Experimental results

[experimental] Th3Si2 (P4/mbm, Z = 2, x-ray diffraction): volume of the conventional unit cell = 255.2 Å³
[experimental] SnTe (β, cubic, Fm-3m, 8 atoms per cell): volume of the conventional unit cell = 253.3 Å³
[experimental] Al2O3 (R-3c, hexagonal axes, 30 atoms per cell, diffraction): volume of the conventional unit cell = 254.9 Å³
[experimental] EuAl2Ge (Pnma, 16 atoms per cell, powder X-ray diffraction): volume of the conventional unit cell = 352.9 Å³
[experimental] Hf5GaSn3 (P63/mcm, Z = 2, single crystal, single-crystal X-ray diffraction): volume of the conventional unit cell = 366.8 Å³
[experimental] Ba2HoNbO6 (Fm-3m, 40 atoms per cell, polycrystal, powder X-ray diffraction): volume of the conventional unit cell = 601 Å³
[experimental] Tl2AgI3 (R-3, hexagonal axes, Z = 9, diffraction): volume of the conventional unit cell = 1883 Å³
[experimental] Sn (α, Fd-3m, 8 atoms per cell): volume of the conventional unit cell = 273.2 Å³